Simulation summary

Q: What does PBE give for cubic NbTaMo₂ [Fm3̄m]?
A: The density of states within about 0.2 eV of the Fermi level is 0.609 states/eV per atom and the mean Fermi velocity is 7.776 10⁵ m/s.

Task: estimate the PBEsol result for L12 HfRh₃.
Answer: density of states within about 0.2 eV of the Fermi level 0.864 states/eV per atom, mean Fermi velocity 4.362 10⁵ m/s, Drude plasma energy (mean over directions) 6.045 eV and resistivity times mean free path, ρλ (mean over directions) 7.113 10⁻¹⁶ Ω m²

Q: What does PW91 give for β-Sn [I41/amd] (at 6 GPa)?
A: The density of states within about 0.2 eV of the Fermi level is 0.447 states/eV per atom, the mean Fermi velocity is 13.33 10⁵ m/s, the Drude plasma energy (mean over directions) is 9.398 eV, the Drude plasma energy (in the basal plane) is 9.663 eV, the Drude plasma energy (along c) is 8.844 eV and the resistivity times mean free path, ρλ (mean over directions) is 8.133 10⁻¹⁶ Ω m².

Task: estimate the PBEsol result for AlCu [P4/mmm].
Answer: density of states within about 0.2 eV of the Fermi level 0.297 states/eV per atom, Drude plasma energy (mean over directions) 7.870 eV, Drude plasma energy (in the basal plane) 7.357 eV, Drude plasma energy (along c) 8.806 eV, resistivity times mean free path, ρλ (mean over directions) 8.580 10⁻¹⁶ Ω m² and resistivity times mean free path, ρλ (in the basal plane) 9.705 10⁻¹⁶ Ω m²

In the lab, V (Im-3m) shows a plasma energy of 4.92 eV (from infrared Drude fit, optical).
Task: estimate the LDA result for bcc V.
Answer: density of states within about 0.2 eV of the Fermi level 1.656 states/eV per atom, mean Fermi velocity 4.251 10⁵ m/s, Drude plasma energy (mean over directions) 8.803 eV and resistivity times mean free path, ρλ (mean over directions) 3.225 10⁻¹⁶ Ω m²

Task: estimate the LDA (VWN) result for tetragonal YRu₂P₂ [I4/mmm] (constrained to the YRu₂Ge₂ lattice).
Answer: density of states within about 0.2 eV of the Fermi level 0.408 states/eV per atom

As measured, In (I4/mmm) at ambient pressure has a plasma energy of 10.9 eV (unrestricted Drude plus two-Lorentz fit).
Q: What does WC give for In [I4/mmm] (at 1 GPa)?
A: The density of states within about 0.2 eV of the Fermi level is 0.444 states/eV per atom, the mean Fermi velocity is 15.31 10⁵ m/s, the Drude plasma energy (mean over directions) is 10.79 eV, the Drude plasma energy (in the basal plane) is 10.96 eV, the Drude plasma energy (along c) is 10.44 eV and the resistivity times mean free path, ρλ (mean over directions) is 6.937 10⁻¹⁶ Ω m².

Q: What does PBE+D3(BJ) give for a sheet of Bi3N4?
A: The density of states within about 0.2 eV of the Fermi level is 0.626 states/eV per atom.

Q: What does PBEsol+SOC give for LaB6 [Pm-3m] (+1% uniaxial strain along [001])?
A: The density of states within about 0.2 eV of the Fermi level is 0.131 states/eV per atom.

Task: estimate the r2SCAN result for AlB2-type TiB₂ [P6/mmm].
Answer: density of states within about 0.2 eV of the Fermi level 0.124 states/eV per atom, Drude plasma energy (mean over directions) 3.718 eV, Drude plasma energy (in the basal plane) 3.823 eV, resistivity times mean free path, ρλ (mean over directions) 22.77 10⁻¹⁶ Ω m², resistivity times mean free path, ρλ (in the basal plane) 20.86 10⁻¹⁶ Ω m² and resistivity times mean free path, ρλ (along c) 27.87 10⁻¹⁶ Ω m²

Task: estimate the PBEsol result for trigonal Au₂AgIn [P3m1] (remark: doubtful).
Answer: density of states within about 0.2 eV of the Fermi level 0.242 states/eV per atom

Task: estimate the optB88-vdW result for Cu3Au-type Pt₃Sn.
Answer: density of states within about 0.2 eV of the Fermi level 0.327 states/eV per atom and mean Fermi velocity 2.899 10⁵ m/s